hybrid DFT (HSE06) predicts that Br on S's site in Cs2Ba3Cu2Sb2S10 (C2/m) (site 8j at 0.17 0.26 0.23) has a transition level ε(+/-) measured from the VBM of 0.98 eV and a transition level ε(+/-) measured down from the CBM of 1.44 eV.
r²SCAN with HSE06 band edges gives N incorporated on the O sublattice (N_O) in AgSnO(AsO₄) (C2/c) (8f lattice site located at 0.1, 0.21, 0.62) an E_ZPL (hole capture, initial charge -1) of 1.54 eV, a relaxation energy for hole capture in charge state -1 of 0.52 eV, a crossing-point barrier for nonradiative multiphonon hole capture by the center in charge state -1 of 0.50 eV and a peak emission energy E_em for hole capture at charge -1 (if radiative) of 1.02 eV.
DFT (r2SCAN) predicts that a sheet of BiSbSe₃ (remark: doubtful) has an ionization potential (IP) of 5.8 eV.
DFT (r2SCAN) gives LaAgHg (P-6m2) a σ_abs/V for a small spherical nanoparticle in water at λ = 400–700 nm of 27 μm²/μm³ and a σ_abs/V for a small spherical nanoparticle in water at λ = 700–1350 nm of 4.6 μm²/μm³.
DFT-PBEsol predicts that ZrAl (Pnma) has an average DOS within approximately ±0.2 eV of the Fermi level of 0.488 states/eV per atom.
r²SCAN+rVV10 gives Mg₂HgO₃ (P6₃/mmc) a computed minimum direct band gap of 2.52 eV.
r²SCAN and HSE06 gives CuMoO4 (P-1) a wavenumber ν̃ of the most intense IR line of 713 cm^-1, an absolute infrared intensity of the most intense band of 1339 km/mol, a total IR intensity of 5663 km/mol and a max. polar LO freq. of 1004 cm^-1.
DFT (r2SCAN) predicts that Rb₂KCuO₂ (Pnnm) has a formation enthalpy of -1.1 eV atom⁻¹.
HSE06+SOC gives electrons in LuOI (P4/nmm) a Seebeck coefficient S at T = 600 K and doping concentration 1e+18 cm⁻³ of -720 uV/K, a Seebeck coefficient S at T = 600 K and doping concentration 1e+19 cm⁻³ of -521 uV/K, a Seebeck coefficient S at T = 600 K and doping concentration 1e+20 cm⁻³ of -322 uV/K and a Seebeck coefficient S at T = 600 K and doping concentration 1e+21 cm⁻³ of -123 uV/K.
r²SCAN+SOC gives holes in RbV₃O₈ (P2₁/m) (remark: The holes are so heavy that they may hop rather than move in bands, which the calculation assumes) a Seebeck coefficient S at T = 900 K and doping concentration 1e+18 cm⁻³ of 842 uV/K, a Seebeck coefficient S at T = 900 K and doping concentration 1e+19 cm⁻³ of 644 uV/K, a Seebeck coefficient S at T = 900 K and doping concentration 1e+20 cm⁻³ of 446 uV/K and a Seebeck coefficient S at T = 900 K and doping concentration 1e+21 cm⁻³ of 247 uV/K.
DFT (r2SCAN) predicts that Pu₂H₄Se (R3̄m) has a spacing between the uppermost valence band and the next one of like spin of 0.19 eV.
BEEF-vdW predicts that a sheet of Ge3Te4 (R-3m) (2 layers) (remark: doubtful) has an energy of cleavage of 0.3 J/m^2.
r²SCAN+rVV10 gives Rb₃SbS₄ (Pnma) a formation energy relative to the convex hull of 0.0 meV atom⁻¹, an E_coh of 3.29 eV atom⁻¹, a mass per unit volume of 3.28 g/cc and an energy of formation including the spin-orbit interaction of -1.084 eV atom⁻¹.
r²SCAN+rVV10 gives KGaSe₂ (C2/c) a mean Bader charge on potassium atoms of 0.83 e, a mean Bader charge on gallium atoms of 1.09 e and a mean Bader charge on selenium atoms of -0.96 e.
DFT (r2SCAN) predicts that AlBO₃ (P3̄m1) has a mean atomic volume of 8 Å3/atom. Experiment gives AlBO3 (R-3c) a volume of 7.91 Å³/atom (diffraction).
HISS predicts that MnPd2Al4 (R-3m) (spins ferromagnetic) has a computed energy gap of 0.0 eV.